DFT results

## Bi2KCs5 (P-6m2)
r2SCAN+rVV10 results
energy above hull: 24 meV/atom
cohesive energy: 1.76 eV/atom
density: 4.30 g/cm³
formation energy with spin-orbit coupling: -0.516 eV/atom

## rock-salt ZrN (Fm-3m)
vdW-DF3-opt2 results
bulk modulus: 262 GPa
observed: bulk modulus = 216 GPa (single crystal, from measured single-crystal elastic constants)